Simulation summary

At the r2SCAN+rVV10 level, a BiOI(001) [P4/nmm]/SrF₂(110) [Fm-3m] junction shows an ideal work of separation (W_sep) of 0.229 J m-2, a shortest film–substrate distance of 3.46 Å and an interface dipole barrier of 0.159 eV. At the r2SCAN+rVV10 level, tetragonal In₂BiAs in I-42d shows a density of 6.54 g/cm³, an energy above the convex hull of competing phases of 20 meV atom⁻¹, a cohesive energy per atom of 2.91 eV atom⁻¹ and a density of states at the Fermi energy of 0.00 per eV per atom. According to r²SCAN, triclinic Fe₃Al₂Si₃ in P-1 has a shear modulus of 132 GPa and a modulus of elasticity of 321 GPa. In experiments on it, the shear modulus is 102 GPa (polycrystal, 98% dense, ultrasonic sound velocities) and the Young's modulus is 249 GPa (polycrystal, 98% dense, ultrasonic sound velocities). At the HSE06 + SOC level, D024 HfPd₃ shows a Seebeck coefficient S of the undoped material at 300 K of 1 uV/K, a Seebeck coefficient S of the undoped material at 600 K of 3 uV/K and a Seebeck coefficient S of the undoped material at 900 K of 6 uV/K. According to r2SCAN+rVV10, the monoclinic PdTe₂O₅(11-2) surface in C2/c (top layer O, then O and O, from the bulk band edges) has a surface ionization potential (IP) of 4.5 eV. At the GAM level, monoclinic Ga₅NPAs₃ in Cm (remark: doubtful: it includes the strain energy of another functional's geometry) shows a formation energy of -0.2 eV atom⁻¹. According to PBEsol, CsPbBr2Cl in Cmc21 has an average ε∞ of 4.112 and a n∞ (orientational average) of 2.028. According to r2SCAN+rVV10, Sb2S3 in P-1 has a conduction-band effective mass of 0.57 mₑ. According to r²SCAN, PdCuAu2 in P4/mmm has a real relative permittivity (n² − k²) at 633 nm of -9.9 and an ε″(633 nm) of 14. At the PBEsol level, hexagonal BaAu₃Ni₂ in P6/mmm shows a density of 12.64 g/cm³, an average nearest-neighbour interatomic distance of 2.713 Å, a cell length a of 5.590 Å, a lattice constant c of 4.103 Å and an average distance from the Au site to its 8 nearest neighbors of 2.703 Å. At the r2SCAN+rVV10 level, monoclinic KAgHgBr₅ in C2/c shows a (ρλ)_max (worst transport axis) of 547 ×10⁻¹⁶ Ω m². At the r²SCAN level, orthorhombic Rh₅ZnGa₆ in Immm shows an electric field gradient Vzz at Zn of 8.63 ×10²¹ V/m², a Zn-site field-gradient asymmetry parameter of 0.67, a Zn quadrupolar coupling constant CQ (absolute value) of 25.5 MHz and a highest NQR transition frequency for Zn of 7.12 MHz. At the r2SCAN and r2SCAN+rVV10 level, BaCaZnBi2 in Cmc21 shows an εs of 21. According to r2SCAN+rVV10 with HSE06 band edges, Ni on In's site in SrIn2S4 in Fddd (site 32h at 0.09 0 0.95) (remark: further charges may be stable) has a N_unpaired (q = 0) of 3 and a N_unpaired (q = -1) of 2. According to r2SCAN shifted to the HSE06 gap, tetragonal Rb₂NaHgF₆ in I4/mmm has a n⊥c (λ = 589 nm) of 1.43 and a refractive index along the c axis at 589 nm of 1.12. At the r²SCAN level, trigonal SrCaIrO₆ in P-31c shows a mean combined spin moment of each Ir atom and the polarization it induces of 0.98 μ_B. According to r²SCAN, LaNi2SnN in Cmcm has a CIELAB lightness of 73, an a* of -1, a b* coordinate in CIELAB colour space of 6 and a chroma in the CIE L*a*b* colour space of 6. According to r2SCAN shifted to the HSE06 gap, rhombohedral Rb₂KPu₃O₁₂ in R-3m has a calculated onset energy in excess of the band gap Eg of 0.42 eV, an energy at which direct absorption first reaches 10 per micrometre of 2.98 eV, an absorption coefficient at 589 nm from direct transitions of 0.00 per μm and a maximum theoretical PV efficiency for a 0.5-micrometer-thick absorber (direct absorption only) of 5.9 %. According to r2SCAN+rVV10 with HSE06 band edges, a Tl-on-Se antisite defect in monoclinic Tl₂HfSe₃ in P2₁/m (2e site, x = 0.45, y = 0.25, z = 0.29, in the growth limit that most favours the defect) (remark: further charges may be stable) has a defect formation enthalpy with the Fermi energy at midgap of 2.19 eV. According to r2SCAN+rVV10, rhombohedral InSnSbS in R3m has a bulk-to-shear modulus ratio of 2.35, a compressional wave velocity of 3.37 km s⁻¹, a transverse sound velocity of 1.76 km s⁻¹, an average speed of sound of 1.97 km s⁻¹, a Debye temperature TD of 188 K and a lower limit of lattice thermal conductivity of 0.40 W/m-K. According to r²SCAN, orthorhombic Ta₅Ru₆Ga in Immm has a shortest Ru–Ga bond length of 2.63 Å and a shortest Ta–Ru bond length of 2.64 Å. According to r²SCAN, orthorhombic Y₄Pt₃Ga in Pmm2 has a mean Bader charge on yttrium atoms of 1.70 e, a mean Bader charge on platinum atoms of -1.88 e and a mean Bader charge on gallium atoms of -1.18 e. According to r²SCAN, monoclinic RhCu₅ in C2/m has an unscreened Drude plasma frequency ħω_p of 4.83 eV, a minimum principal-axis bare plasma energy ħω_p,min of 4.48 eV, a quasi-static Q_LSPR (−ε1/ε2) at 633 nm of 0.47, an αs (opaque sample) of 34 %, a light transmittance τv of a 10 nm layer of 22 % and a width of the photon-energy range with hyperbolic dispersion of 0.00 eV. At the PET-OMat-S (machine-learned potential) level, the orthorhombic AgCu₂Al(100) surface in Pmmn (4.3-Å-thick slab) shows a surface energy γ of 1.1 J m-2. At the PET-OMAD-S (machine-learned potential) level, orthorhombic Ge₅C in Fmmm shows an atomic volume of 20 Å³ per atom. At the r2SCAN+rVV10 level, a-Hf₀.₉₅Al₀.₀₅O₀.₇₉N₀.₇₉ (remark: a learned potential made the glass) shows a harmonic heat capacity at 100 K of 0.109 J/g·K, a harmonic heat capacity at 150 K of 0.157 J/g·K, a harmonic heat capacity at 200 K of 0.197 J/g·K, a harmonic heat capacity at 250 K of 0.226 J/g·K, a harmonic heat capacity at 300 K of 0.249 J/g·K and a harmonic heat capacity at 400 K of 0.278 J/g·K. At the r²SCAN level, orthorhombic YOsB₂ in Pnma shows a shear modulus of 136 GPa and a modulus of elasticity of 338 GPa. According to r²SCAN, O substituting for F (site 3 of 3) in K3Ni2F7 in I4/mmm (1 in 14) (remark: not the ground state) has a net spin magnetic moment per cell of 9 μ_B and a largest local spin magnetic moment μ_spin of 1.873 μ_B. At the r2SCAN+U level, monoclinic Al₂CrO₅ in C2/c (remark: without LO-TO splitting) shows a highest Γ-point phonon frequency of 796 1/cm. At the r²SCAN level, a neutral vacant Pd site in tetragonal LaPdAl₃ in I4mm (μ_Pd at the Pd-rich limit) shows a defect formation energy (no ionic relaxation) of 2.89 eV and a ΔM_net of 0.0 μ_B. According to HSE06, tetragonal AgZn₂InS₄ in I-4 (carriers: holes) has a mh* in the lightest direction (HSE06) of 0.83 mₑ, a largest eigenvalue of the HSE06 hole effective mass tensor of 0.98 mₑ, a valence-band DOS effective mass md* from HSE06 of 1.74 mₑ, an assured HSE06 hole DOS effective mass of 1.74 mₑ, a hole Fermi surface complexity factor (HSE06) of 2.8 and an assured hole complexity factor calculated with the HSE06 hybrid functional of 2.8. According to PET-OMat-S (machine-learned potential), tetragonal Zr₂WRh in P4/mmm has a formation energy of -0.4 eV atom⁻¹.